| Compound | Symmetry | System | Theory | Remark | Result | expt. |
|---|---|---|---|---|---|---|
| ordered TlTe0.5S1.5 | Pnma | at T = 300 K | r2SCAN+rVV10 | - | lattice thermal conductivity κL of an individual 100 nm crystallite along the a axis 0.51 W/(m·K); lattice thermal conductivity along the b axis within a single 100 nm grain 0.49 W/(m·K); single-grain lattice thermal conductivity κl (c axis, 100 nm grain) 0.56 W/(m·K) | - |
| EuCa6 | R-3 | +2.4% (0001) biaxial strain | PET-OMat-S (machine-learned potential) | - | energy difference ΔE with respect to the unstrained lattice 5.255 meV per atom; mean in-plane stress (negative in compression) 0.773 GPa | - |
| cubic copper(111) on hexagonal silicon nitride (0001) | - | - | r2SCAN+rVV10 | this method failed a lab check: work of separation | work of separation 2.24 J m-2 | - |
| ordered Ba0.5Sr0.5AgP | P-3m1 | S substitutional on P (S_P), 1-in-8 replacement | PBEsol+D3 | - | calculated highest occupied to lowest unoccupied eigenvalue gap 0.000 eV | - |
| P63/mmc Ru2B3(10-11) on Ibam SiSe2(010) | - | - | r2SCAN+rVV10 with HSE06 band edges | this method failed a lab check: a barrier's change between two metals on one substrate | n-type SBH 0.88 eV; p-type SBH 1.77 eV | - |
| CsAlTiO4 | Imm2 | - | r2SCAN | - | average Bader volume of Cs 38.1 Å3; average Bader volume of Al 3.5 Å3; average Bader volume of Ti 8.4 Å3; average Bader volume of O 19.3 Å3 | - |
| Ag2CdGeTe4 | I-4 | - | Boltzmann equation in r2SCAN | - | fractional contribution of intermode tunnelling to κph at T = 300 K from the phonon Boltzmann equation in r2SCAN 8.13 %; r2SCAN Boltzmann-transport lattice thermal conductivity anisotropy (highest/lowest direction) at 300 K 1.02; lattice thermal conductivity along the least conductive direction at 300 K (BTE, r2SCAN) 1.08 W/(m·K); mean fractional phonon linewidth at T = 300 K from r²SCAN Boltzmann transport calculations 5.01 %; average lattice thermal conductivity at 300 K (r2SCAN) 1.09 W/(m·K) | - |
| Sr2UNpN6 | C2/m | - | r2SCAN | - | calculated band gap 0.00 eV | - |
| amorphous Sb27Ga17Ge6Te50 | - | - | r2SCAN+rVV10 | a learned potential made the glass | density ρ 5.66 g/cm3 | - |
| Cr(PO4)F | P-1 | - | r2SCAN+U | - | volume magnetization μ0M 0.29 T | - |
| ordered Hf0.5Zr0.5O2 | Pc | F-vacancy pair (F_O–V_O), ordered alloy | PBE0 | - | Eb for (F_O-V_O) (q = +3) from F_O (q = +1) + V_O (q = +2) (energy released on pairing) -0.24 eV; Eb for (F_O-V_O) (q = +2) from F_O (q = +1) + V_O (q = +1) (energy released on pairing) -0.13 eV; Eb for (F_O-V_O) (q = +1) from F_O (q = +1) + V_O (q = 0) (energy released on pairing) 0.05 eV; Eb for (F_O-V_O) (q = 0) from F_O (q = +1) + V_O (q = -1) (energy released on pairing) 0.21 eV; Eb for (F_O-V_O) (q = -3) from F_O (q = -1) + V_O (q = -2) (energy released on pairing) 0.81 eV | - |
| RbH2PO4 | I-42d | - | HSE06 | - | atomic volume 13.3 Å^3/atom | RbH2PO4 (Fdd2): volume = 13.04 Å³/atom (diffraction) |
| Sc2AlN | P63/mmc | - | r2SCAN | - | EFG tensor eigenvalue Vzz for Sc 0.65 ×10²¹ V/m²; electric field gradient asymmetry η at the scandium nucleus 0.00; magnitude of CQ(Sc) 3.47 MHz; highest nuclear quadrupole resonance frequency of scandium 0.743 MHz; EFG tensor eigenvalue Vzz for Al -5.48 ×10²¹ V/m²; electric field gradient asymmetry η at the aluminum nucleus 0.00 | - |
| rhodium monogermanide | Pnma | - | HSE06 | - | atomic volume 14.8 Å^3/atom | volume = 15.01 Å³/atom (diffraction) |
| quadruple perovskite LaCu3Fe4O12 | - | at T = 300 K | r2SCAN+U | - | isotope-pure lattice thermal conductivity (LTC) 14 W/(m·K); isochoric volumetric heat capacity 3.12 MJ/(m³ K); heat-capacity-weighted anharmonic phonon linewidth as a percentage of frequency 1.3; cubic force at classical thermal amplitudes (% of harmonic) 14 | - |
| Ba2LaFeO5 | P21/c | - | r2SCAN+U | - | Pugh's ductility index (B/G) 2.14; longitudinal wave velocity 4.47 km/s; transverse sound velocity 2.40 km/s; average speed of sound 2.68 km/s; Debye temperature 307 K; minimal lattice thermal conductivity (k_min) 0.76 W/(m·K) | - |